Simulation summary

compound, space group, case, method, remark, result, observed
MnSn(PO4)2, P2_1/m, -, r2SCAN+U, -, volume per atom 12.4 A^3/atom, -
P-3m1 SrMg2Bi2(0001)/Pnna BiTaO4(010) heterojunction, -, -, r2SCAN+rVV10 with HSE06 band edges, -, VBM of SrMg2Bi2 relative to BiTaO4 3.23 eV, -
Pb3AtBr5, C2/m, -, r2SCAN+rVV10, -, energy above the convex hull 74 meV atom⁻¹; density ρ 5.80 g/cm³; heat of formation with spin-orbit effects included -0.798 eV per atom, -
ZrZnInGa, Pmmm, -, r2SCAN, -, electric field gradient Vzz at Zr -1.64 ×10²¹ V/m²; EFG asymmetry parameter η at the Zr site 0.26; abs(CQ) for Zr 6.97 MHz; max. NQR freq. (Zr) 2.06 MHz; electric field gradient Vzz at Zn 4.85 ×10²¹ V/m²; EFG asymmetry parameter η at the Zn site 0.28, -
Heusler NbNi2Ga, -, -, r2SCAN, -, electronic DOS in a window of about ±0.2 eV centered on the Fermi energy 0.568 states/eV per atom; average Fermi velocity 3.500 10⁵ m/s; directionally averaged bare plasma frequency 3.924 eV; directionally averaged resistivity–mean free path product 12.67 10⁻¹⁶ Ω m², -
Ba2AlNbO6, Fm-3m, +2% biaxial strain in the (111) plane, DD-r2SCANH, -, calculated minimum direct band gap 5.084 eV, -
Ca2ZnO3, Cmc2_1, at T = 600 K, r2SCAN, -, median vg of heat-carrying phonons along the κ_max direction 3.0 km s⁻¹; median lifetime of phonons carrying heat along the best-conducting direction 4.6 ps, -
Ca3SbP, Pm-3m, -, r2SCAN, -, volume per atom 31.0 A^3/atom, -
WMoSe2Te2, C2/m, -, vdW-DF2, -, enthalpy of formation -0.24 eV per atom, -
rock-salt hafnium mononitride, -, [110]–[001] shear strain: +5.4%, optB88-vdW, -, frequency of the lowest Γ-point optical mode (negative values denote imaginary frequencies) 480.7 1/cm, -
C11H12ClF3N2O2RuS, P-1, -, r2SCAN+rVV10 shifted to the HSE06 gap, -, photon energy at which the direct absorption coefficient reaches 1 μm⁻¹ 4.13 eV; calculated energy difference ΔE (absorption onset minus band gap) 0.06 eV; photon energy at which the direct absorption coefficient reaches 10 μm⁻¹ 4.56 eV; direct contribution to the absorption coefficient at 589 nm 0.00 per μm; η_max of an ideal 0.5 μm thick solar cell (direct transitions only) 0.0 %, -
V2CN, Amm2, lattice parameters set to Ta2CN values, PBEsol, -, electronic DOS in a window of about ±0.4 eV centered on the Fermi energy 0.600 states/eV per atom, -
MgSe2, Pnnm, at T = 300 K, r2SCAN, -, median free path ℓ of the phonons that carry heat 28 nm; κ-weighted median phonon speed 2.3 km s⁻¹; median relaxation time τ of the heat carriers 14 ps, -
ThRu2SiC, Cmcm, -, r2SCAN, -, occupation n_6d per Th atom 2.6; occupation n_5f per Th atom 0.6; Th 5f-band center vs. EF (occupied states) -2.30 eV; occupation n_4d per Ru atom 7.2; Ru 4d-band center vs. EF (occupied states) -3.01 eV; occupation n_3p per Si atom 2.7, -
YZn2Ge, P4/mmm, -, PET-OMAD-S (machine-learned potential), -, frequency of the lowest Γ-point optical mode (negative values denote imaginary frequencies) 63.74 1/cm, -
BaAgAu10, Pmmm, -, r2SCAN, -, volume per atom 21.0 A^3/atom, -
IrS4, P2_1/c, -, r2SCAN+rVV10, -, electronic DOS at the Fermi energy 0.45 per eV per atom, -
Rh4Cu5, I4/mmm, -, r2SCAN, -, mean atoms-in-molecules (AIM) basin volume for Rh 14.7 Å3; mean atoms-in-molecules (AIM) basin volume for Cu 11.0 Å3, -
TiAuZn, P4mm, -, r2SCAN, -, enthalpy of formation -0.32 eV per atom, -
Ni3Zn2Al2, R-3m, -, r2SCAN, -, occupation n_3d per Ni atom 9.0; Ni 3d-band center vs. EF (occupied states) -2.07 eV; occupation n_3d per Zn atom 10; Zn 3d-band center vs. EF (occupied states) -7.19 eV; occupation n_3p per Al atom 2.6; Al 3p-band center vs. EF (occupied states) -4.00 eV, -
sinoite (disilicon dinitride oxide), -, "Cl_O center, optimal growth conditions for forming the defect", r2SCAN with HSE06 band edges, further charges may be stable, charge-state 0 formation energy (EF at the VB maximum) 3.86 eV; charge-state -1 formation energy (EF at the VB maximum) 7.04 eV, -
Cd4Al6MoO16, I-43m, holes in the valence band, r2SCAN + SOC, "The holes are so heavy that they may hop rather than move in bands, which the calculation assumes", Seebeck coefficient at room temperature and a carrier concentration of 1e+18 cm⁻³ 769 uV/K; Seebeck coefficient at room temperature and a carrier concentration of 1e+19 cm⁻³ 570 uV/K; Seebeck coefficient at room temperature and a carrier concentration of 1e+20 cm⁻³ 372 uV/K; Seebeck coefficient at room temperature and a carrier concentration of 1e+21 cm⁻³ 176 uV/K, -
Sr2YGaCr2O7, Ima2, -, r2SCAN + SOC, -, magnetocrystalline anisotropy energy per unit volume 0.38 MJ/m³; magnetocrystalline anisotropy energy 0.21 meV per magnetic atom, -
wurtzite aluminum nitride, P6_3mc, (V_N–Ca_Al) defect complex, r2SCAN, -, (+2/+1) defect level above the top of the valence band 0.90 eV; (+1/0) defect level above the top of the valence band 1.27 eV; (0/−1) defect level above the top of the valence band 4.00 eV; (−1/−2) defect level above the top of the valence band 4.72 eV, -
MgCu2-type BaPd2, -, -, r2SCAN, -, ε1 at 633 nm 5.9; absorptive part ε2 of the complex permittivity for 633 nm light 25, -
TaIrSi, F-43m, "ε_[111] = -3%, uniaxial", HSE06, -, volume per atom 16.9 A^3/atom, unstrained TaIrSi (Pnma): volume 14.64 Å³/atom (diffraction)
SrLaIn6, P4/mmm, -, r2SCAN, -, hyperbolic spectral bandwidth Δ(ħω) 0.00 eV; average imaginary part of the interband relative permittivity (800–2500 nm) 52, -
BaInCrF6, P3m1, -, PBEsol, -, highest spin moment of any atom 2.486 μB, -
TiGeVO6, P4_2nm, -, r2SCAN+U, has imaginary modes, frequency of the most unstable phonon mode -29 1/cm; upper limit of the phonon spectrum 825 1/cm, -
RbKPb2Sb2, P3m1, -, MGGAC, -, directional harmonic mean hole mass ⟨1/mh*⟩⁻¹ 0.396 m_e, -
KUWO6, Imma, -, r2SCAN+U, -, volume per atom 17.3 A^3/atom, -
Hf3Zn3N, Fd-3m, "Pb_Hf center, 1 out of 12", r2SCAN+SOC, doubtful: it includes the strain energy of another functional's geometry, substitution energy E_sub 3.46 eV, -